Calculations on CsCl-type cesium fluoride with HSE06 with spin-orbit coupling yield a HSE06 spin splitting at the conduction band minimum of 0.000 meV, a bandgap calculated using HSE06 with SOC of 7.93 eV, a spin splitting at the top of the valence band with the HSE06 hybrid functional of 0.000 meV, a HSE06 valence-band split-off gap Δso of 0.229 eV, a HSE06 k-linear spin-splitting coefficient at the VBM of 0.00 eV Å and a CBM k-linear spin-splitting strength (HSE06+SOC) of 0.00 eV Å. As measured, CsF (Fm-3m) has a band gap of 9.9 eV.